Simulation summary

When Ge3Mo4S11 (P3) is calculated with HSE, the computed direct band gap is 2.24 eV.
When Na5Mn4O10 (P1) is calculated with r²SCAN+U, the computed direct band gap is 2.01 eV.
We ran HSE on LaLuO3 (P3m1) and found that its computed direct band gap is 5.95 eV. Experimentally, LaLuO3 (perovskite, Pnma) has an optical gap of 5.6 eV.
When Cs4RbBr5 (R-3m) is calculated with HSEsol, the computed direct band gap is 5.55 eV, the mass per unit volume is 4.50 g/cc and the decomposition energy ΔE_d (compound minus competing phases) is 15 meV per atom.
We ran HSE on Ba2MgF6 (I4/mmm) and found that its computed direct band gap is 9.11 eV, its mass per unit volume is 5.06 g/cc and its decomposition energy ΔE_d (compound minus competing phases) is 26 meV per atom.
When Na12O5Cl2 (I4/mmm) is calculated with HSE, the computed direct band gap is 3.59 eV.
When NaTh2N3 (Immm) is calculated with GGA-PBEsol, the computed direct band gap is 1.31 eV.
We ran r²SCAN+U on Be3MnO5 (P31m) and found that its computed direct band gap is 1.85 eV.
We ran HSE on Li2CuAlP2 (P-4m2) and found that its computed direct band gap is 1.74 eV.
We ran HSE on α-cesium antimony chloride (P-3m1) and found that its computed direct band gap is 2.99 eV. When Cs3Sb2Cl9 (orthorhombic beta phase, Pnma) is measured, the optical gap is 2.86 eV (UV-vis absorption).
When silicon disulfide (SiS2) (R3) is calculated with HSE06+D3, the computed direct band gap is 4.16 eV, the mass per unit volume is 2.21 g/cc and the decomposition energy ΔE_d (compound minus competing phases) is 46 meV per atom. Measurements on SiS2 (Ibam) find a density of 2020 kg/m³, or 2.02 g/cm³ (298 K).
When Cd2SnS4 (I-42m) is calculated with r²SCAN, the computed direct band gap is 2.08 eV.
We ran HSE on LaGaOS2 (Pbcm) and found that its computed direct band gap is 3.08 eV. In experiments on LaGaOS2 (Pbcm), the band gap is 3.0 eV (diffuse reflectance).
We ran HSE on LaAuO2(SeO4) (P2/c) and found that its computed direct band gap is 3.62 eV.
We ran HSE on PbHfSe3 (P21/m) and found that its computed direct band gap is 1.13 eV.
When CdSb2Se4 (R-3m) is calculated with HSE, the computed direct band gap is 0.58 eV.
When LiBaBSe3 (P212121) is calculated with HSEsol, the computed direct band gap is 3.74 eV, the mass per unit volume is 4.62 g/cc and the decomposition energy ΔE_d (compound minus competing phases) is 73 meV per atom.
When magnesium nitrate (Mg(NO3)2) (Pa-3) is calculated with HSE, the computed direct band gap is 5.97 eV.
We ran HSE on YCuW2O8 (P-1) and found that its computed direct band gap is 2.75 eV, its computed SOC-corrected band gap is 2.55 eV, its mass per unit volume is 6.90 g/cc and its decomposition energy ΔE_d (compound minus competing phases) is 43 meV per atom.
When thortveitite-type manganese pyrovanadate is calculated with r²SCAN+U, the computed direct band gap is 1.29 eV. When Mn2V2O7 (phase not stated) is measured, the smallest direct gap is 1.75 eV (film, optical direct transition).
We ran r²SCAN+D4 on aluminum oxybromide (AlOBr) (Pmmn) and found that its computed direct band gap is 5.36 eV.
When Ca2TeI2 (P-3m1) is calculated with HSE, the computed direct band gap is 4.12 eV.
We ran r²SCAN+rVV10 on RaAgF6 (P-1) and found that its computed direct band gap is 0.78 eV.
We ran HSE on BiSb3O4Br4 (Amm2) and found that its computed direct band gap is 2.52 eV.
When BaPbBr4 (I41/amd) is calculated with HSE, the computed direct band gap is 4.37 eV.
We ran HSE on Ra2ZnBi2 (Ibam) and found that its computed direct band gap is 0.78 eV.
When Rb(AsF3)(BF4) (P-1) is calculated with HSE, the computed direct band gap is 7.33 eV.
We ran r²SCAN on Cs3NiO4 (P21/m) and found that its computed direct band gap is 0.81 eV.
When TlLuZnTe3 (Cmcm) is calculated with HSE, the computed direct band gap is 2.03 eV.
We ran r²SCAN on Sc2TiO5 (Cmcm) and found that its computed direct band gap is 3.73 eV.
We ran r²SCAN+rVV10 on Au2ReBr6 (C2/m) and found that its computed direct band gap is 1.38 eV.
We ran r²SCAN+U on Hg2NiWO6 (R3) and found that its computed direct band gap is 0.61 eV.